Calculated properties

- lead monoselenide (PbSe) (Cmcm, No. 63), 2D sheet, 1-layer-thick film: rev-vdW-DF2 cleavage energy Ecl 0.43 J/m^2
- NbSSe, 2D sheet: DFT-PBE mean density of states in a window of roughly ±0.2 eV centred on EF 0.904 states/eV per atom
- CsTl2F3 (P31): DFT-r2SCAN calculated density 6.41 g cm⁻³, cohesive energy 3.42 eV per atom
- ordered InP0.75As0.25 (I-42m, No. 121): PET-OMAD-S (machine-learned potential) atomic volume 26.1 Å³ per atom
- L12 Fe3Pt (Pm-3m, No. 221): DFT-PBE maximum local moment m_max 2.75 μB, saturation magnetisation μ_0M_s 1.89 T, spin polarization ratio at the Fermi energy (absolute value) 65 %, lowest energy among non-FM spin configurations, referenced to FM 39 meV per magnetic atom; vs experimental value: ordered moment 2.7 μB (Cu3Au type, for Fe, 4.2 K, atomically ordered), saturation moment per atom 2.2 μB (Cu3Au (L1_2) type, ordered, extrapolated to 0 K, magnetization)
- CrCl (P4/nmm, No. 129), transition: Néel: r2SCAN+U fit to orders, Monte Carlo T_N from exchange constants fitted to spin-configuration energies 618 K
- Lu2USc2Pt5 (Cmcm, No. 63): DFT-r2SCAN magnetization M 0.00 μB per atom
- hexagonal titanium diboride, pressurized to 4.5 GPa: DFT-r2SCAN electron-phonon resistivity at 300 K 6.5 μΩ-cm; vs experimental value: TiB2 (P6/mmm) at ambient pressure: resistivity 7 μΩ cm
- MgOsB4 (Pbam, No. 55): DFT-r2SCAN calculated density 7.54 g cm⁻³, E_hull (compound itself excluded from the hull) 55 meV per atom, cohesive energy 5.96 eV per atom, D(EF) 0.27 per eV per atom
- antifluorite dimagnesium germanide: PET-OMAD-S (machine-learned potential) modulus of rigidity (Hill average) 35.30 GPa, polycrystalline Young's modulus (Hill) 85.24 GPa, elastic constant C11 95.55 GPa, elastic constant C12 25.04 GPa, elastic constant C44 35.34 GPa, Poisson's ratio (Voigt–Reuss–Hill average) 0.207; vs experimental value: shear modulus 46.9 GPa (single crystal, isotropic average of measured single-crystal elastic constants), C11 117.9 GPa (sound velocities), C12 23 GPa (single crystal, 298 K, adiabatic), C44 46.5 GPa
- zinc-blende InP (F-43m), -1.5% uniaxial strain along [001]: SCAN electron band mass 0.07 m0; vs experimental value: unstrained InP (zincblende, F-43m): electron mass 0.077 m_e (300 K)
- LiF (Fm-3m): PET-OMAD-S (machine-learned potential) longitudinal sound velocity vl (polycrystalline) 7.731 km s⁻¹, transverse sound velocity vt of the polycrystalline aggregate 4.575 km s⁻¹, elastic-constant Debye temperature TD 753.9 K; vs experimental value: longitudinal speed of sound 7.2 km/s (298 K), transverse speed of sound 4.301 km/s (rock salt, 295 K, adiabatic, Hill average from single-crystal constants, ultrasonic pulse), Debye temperature 735 K (cubic)